Simulation summary

compound	symmetry	system	theory	remark	result	measured
ordered Sn₀.₁₂₅Si₀.₈₇₅	R3	-	DFT-PBEsol	-	lowest q = 0 optical phonon frequency ν_opt (minus sign if imaginary) 83.70 cm⁻¹; isobaric heat capacity Cp at T = 300 K 21.24 J/(mol K); entropy S at T = 298.15 K 25.57 J/(mol K)	-
SrCu₂F₈	I4̄	-	DFT-r2SCAN	-	lattice vibrational entropy at 50 K 37 J/(mol K); lattice vibrational entropy at 100 K 101 J/(mol K); lattice vibrational entropy at 200 K 210 J/(mol K); lattice vibrational entropy at 298 K 294 J/(mol K); lattice vibrational entropy at 600 K 465 J/(mol K); lattice vibrational entropy at 1000 K 600 J/(mol K)	-
Co₂AlSn	Cmcm	-	PBEsol+DMFT	-	electronic specific-heat coefficient γ 22.676 mJ/(mol K²)	-
SrCa₂ScSe₄	P2/m	-	r2SCAN+rVV10	-	E_hull 83 meV/atom; energy of cohesion 4.82 eV/atom; density of states at the Fermi level 0.34 per eV per atom; bare electronic specific heat coefficient γ 6.48 mJ/(mol K²); ρ_calc 4.36 g/cm3	-
Co₂Ni (110)	I4/mmm	film 3.4 angstroms in thickness	PBEsol+DMFT	-	electronic specific-heat coefficient γ 127.92 mJ/(mol K²)	-
Ti₂MoCo	Fm3̄m	-	DFT-r2SCAN	-	E_hull 66 meV/atom; energy of cohesion 5.13 eV/atom; density of states at the Fermi level 0.91 per eV per atom; bare electronic specific heat coefficient γ 8.56 mJ/(mol K²); ρ_calc 7.34 g/cm3	-
pyrite-type ZnSe2	Pa-3	-	r2SCAN+rVV10, harmonic, at constant volume	-	r²SCAN-calculated harmonic lattice heat capacity Cv at 298 K 71.7 J/(mol K)	-
ScIr2	P63/mmc	-	DFT-r2SCAN	-	E_hull 0.0 meV/atom; energy of cohesion 6.94 eV/atom; density of states at the Fermi level 0.34 per eV per atom; bare electronic specific heat coefficient γ 2.40 mJ/(mol K²); ρ_calc 14.39 g/cm3; formation enthalpy with spin-orbit coupling -0.857 eV/atom	ScIr2 (Fd-3m): formation enthalpy -199 kJ/mol (by direct synthesis calorimetry)
glassy As₂₇Ge₅Se₆₈	-	-	r2SCAN+rVV10	a learned potential made the glass	vibrational entropy at 300 K 5.08 k_B per atom; vibrational zero-point energy 26.3 meV/atom	-
La₃CdAlS₇	P6₃	-	DFT-r2SCAN	-	heat capacity at 50 K and constant volume 82 J/(mol K); heat capacity at 100 K and constant volume 174 J/(mol K); heat capacity at 200 K and constant volume 251 J/(mol K); heat capacity at 298 K and constant volume 275 J/(mol K); heat capacity at 600 K and constant volume 293 J/(mol K); heat capacity at 1000 K and constant volume 296 J/(mol K)	-
KInBr₃	P3̄	-	r2SCAN+rVV10	-	lattice vibrational entropy at 50 K 54.0 J/(mol K); lattice vibrational entropy at 100 K 115.5 J/(mol K); lattice vibrational entropy at 200 K 193.0 J/(mol K); lattice vibrational entropy at 298 K 241.0 J/(mol K); lattice vibrational entropy at 600 K 327.0 J/(mol K); lattice vibrational entropy at 1000 K 390.5 J/(mol K)	-
Y₂CuGa	Fm3̄m	-	DFT-PBEsol	-	lowest q = 0 optical phonon frequency ν_opt (minus sign if imaginary) 76.21 cm⁻¹; mean linear thermal expansivity at 300 K 12.38 ×10⁻⁶ K⁻¹; average Grüneisen parameter at 300 K 1.440; isobaric heat capacity Cp at T = 300 K 100.68 J/(mol K); entropy S at T = 298.15 K 174.12 J/(mol K)	-
KH2C10O8S4	P-1	-	DFT-r2SCAN	-	lattice vibrational entropy at 50 K 65 J/(mol K); lattice vibrational entropy at 100 K 152 J/(mol K); lattice vibrational entropy at 200 K 302 J/(mol K); lattice vibrational entropy at 298 K 422 J/(mol K); lattice vibrational entropy at 600 K 712 J/(mol K); lattice vibrational entropy at 1000 K 980 J/(mol K)	-
glassy 64.5HfO₂–26.2TiO₂–9.3Ta₂O₅ (mol%)	-	-	r2SCAN+rVV10	a learned potential made the glass	vibrational entropy at 300 K 2.33 k_B per atom; vibrational zero-point energy 70.6 meV/atom	-
Ir₅AuZn₆	Immm	-	DFT-r2SCAN	-	E_hull 37 meV/atom; energy of cohesion 4.19 eV/atom; density of states at the Fermi level 0.34 per eV per atom; bare electronic specific heat coefficient γ 9.7 mJ/(mol K²); ρ_calc 15.57 g/cm3; formation enthalpy with spin-orbit coupling -0.190 eV/atom	-
cubic perovskite RbYbF₃	-	-	DFT-r2SCAN	-	E_hull 20 meV/atom; energy of cohesion 4.65 eV/atom; density of states at the Fermi level 0.66 per eV per atom; bare electronic specific heat coefficient γ 7.75 mJ/(mol K²); ρ_calc 5.59 g/cm3; formation enthalpy with spin-orbit coupling -3.552 eV/atom	-